Calculated properties

Measurements on unstrained C10H6Cl2N2O4 (P-1) find a volume of 11.90 Å³/atom (150 K, diffraction). Calculations on C10H6Cl2N2O4 [P-1] (-1% equibiaxial strain in (001)) with HSE06+D3(BJ) yield a volume per atom of 12 A^3/atom.
With r2SCAN meta-GGA, we obtain for Ir2PtAl3 [Cmmm] a volume per atom of 14 A^3/atom.
Calculations on CuCAsS [R3m] with GGA-PBEsol yield a volume per atom of 20 A^3/atom.
Calculations on CaAgIn2 [Cmcm] with HSE06 hybrid DFT yield a volume per atom of 24 A^3/atom.
With r2SCAN meta-GGA, we obtain for Gd2Zn2O5 [Pna21] a volume per atom of 14 A^3/atom.
With SevenNet-0+D3(BJ) (machine-learned potential), we obtain for In4Al2P5As [P3m1] a volume per atom of 24 A^3/atom.
Calculations on Mo2WRu4Co [C2/m] with PET-MAD-S 1.6 (machine-learned potential) yield a volume per atom of 14 A^3/atom.
Calculations on BaGeO3 [R-3] (-0.5% equibiaxial strain in (11-20)) with PET-MAD-S 1.6 (machine-learned potential) yield a volume per atom of 14 A^3/atom.
With PET-OMat-S (machine-learned potential), we obtain for Nb4CuTe8 [F-43m] a volume per atom of 27 A^3/atom.
Calculations on Al4As3Sb [Pmm2] with PET-OMAD-S+D3(BJ) (machine-learned potential) yield a volume per atom of 24 A^3/atom.
With r2SCAN meta-GGA, we obtain for CdZnSn2SbP3 [P1] (external pressure of 8 GPa) a volume per atom of 24 A^3/atom.
Calculations on RbAlSbH [P3m1] with PET-OMat-S (machine-learned potential) yield a volume per atom of 28 A^3/atom.
With r2SCAN meta-GGA, we obtain for CdGa2SiO6 [R3] a volume per atom of 10 A^3/atom.
With r2SCAN meta-GGA, we obtain for SrLaO2 [I41/amd] a volume per atom of 17 A^3/atom.
Calculations on HfTaW2Si4C8 [Cm] with r2SCAN meta-GGA yield a volume per atom of 12 A^3/atom.
With r2SCAN meta-GGA, we obtain for Ba4SnGe [C2/c] a volume per atom of 45 A^3/atom.
Calculations on Ca2AuZn3 [Fmmm] with r2SCAN meta-GGA yield a volume per atom of 22 A^3/atom.
With r2SCAN+rVV10, we obtain for chalcopyrite LiInSe2 [I-42d] a volume per atom of 26 A^3/atom.
Calculations on Ba2PdAu [P4/mmm] with r2SCAN meta-GGA yield a volume per atom of 30 A^3/atom.
Calculations on LaSe2 [Immm] (+2.25% equibiaxial strain in (010)) with BLYP yield a volume per atom of 33 A^3/atom.
Calculations on a random alloy of Y0.5La0.5OF [P4/nmm] with r2SCAN meta-GGA yield a volume per atom of 15 A^3/atom.
In the lab, K3B6O10Br (R3m) shows a volume of 13.12 Å³/atom (296 K, diffraction). Calculations on K3B6O10Br [R3m] with r2SCANh yield a volume per atom of 13 A^3/atom.
With DFT-LDA, we obtain for LaYP2 [P4/mmm] a volume per atom of 24 A^3/atom.
Calculations on Zr5Cu3 [P4/mmm] (+1.5% biaxial strain in the (001) plane) with EAM (force field) yield a volume per atom of 19 A^3/atom.